r²SCAN gives Li$_{2}$Mg$_{2}$TlGaO$_{6}$ (C2) (remark: without LO-TO splitting) a top optical phonon of 598 cm⁻¹.
LDA gives titanium arsenide (P$\bar{6}$m2) (under biaxial strain of -2% in the (0001) plane) (remark: without LO-TO splitting) a top optical phonon of 304 cm⁻¹.
r²SCAN+U+rVV10 predicts that WK2Br6 (No. 87) (remark: without LO-TO splitting) has a top optical phonon of 214 cm⁻¹.
r²SCAN predicts that Au$_{2}$Ga$_{2}$P$_{2}$SbAs (P2) (remark: without LO-TO splitting) has a top optical phonon of 374 cm⁻¹.
GGA-PBEsol predicts that Sc$_{2}$AlN$_{3}$ (scandium aluminum nitride) (P2$_{1}$/m) (remark: without LO-TO splitting) has a top optical phonon of 704 cm⁻¹.
PET-MAD-S 1.6 (machine-learned potential) gives In$_{2}$AlN$_{2}$As (Cm) (remark: without LO-TO splitting) a top optical phonon of 687 cm⁻¹.
r²SCAN predicts that Ti2Ge5C7 (R3m) (+2.4% biaxial strain in the (0001) plane) (remark: without LO-TO splitting) has a top optical phonon of 763 cm⁻¹.
r²SCAN predicts that ScIn(AsO4)2 (I-4m2) (remark: without LO-TO splitting) has a top optical phonon of 900 cm⁻¹.
GGA-PBEsol gives indium niobate (Pnc2) (under biaxial strain of +1.2% in the (001) plane) (remark: without LO-TO splitting) a top optical phonon of 810 cm⁻¹. When unstrained InNbO4 (P2/c) is measured, the highest zone-centre phonon is 817 cm⁻¹ (powder, Raman spectroscopy).
PET-MAD-S 1.6 (machine-learned potential) predicts that Ga3AlSbAs3 (Amm2) (remark: without LO-TO splitting) has a top optical phonon of 336 cm⁻¹.
HSE gives OsPdP (osmium palladium phosphide) (F$\bar{4}$3m) (remark: without LO-TO splitting) a top optical phonon of 340 cm⁻¹.
r²SCAN gives TlCu$_{2}$O$_{2}$ (thallium copper oxide) (Imma) (remark: without LO-TO splitting) a top optical phonon of 620 cm⁻¹.
r²SCAN predicts that Mg$_{4}$MnS$_{5}$ (magnesium manganese sulfide) (C2/m) (remark: without LO-TO splitting) has a top optical phonon of 325 cm⁻¹.
GGA-PBEsol gives Ca2ScO3 (Immm) (remark: without LO-TO splitting) a top optical phonon of 432 cm⁻¹.
r²SCAN gives BaInIrO$_{6}$ (barium indium iridium oxide) (P312) (remark: has imaginary modes; without LO-TO splitting) a top optical phonon of 723 cm⁻¹.
r²SCAN+D3(BJ) gives δ-GaSe (P63mc) (remark: without LO-TO splitting) a top optical phonon of 311 cm⁻¹. Experiment gives GaSe (ε, P-6m2) a highest zone-centre phonon of 308 cm⁻¹ (298 K, A1' mode, Raman).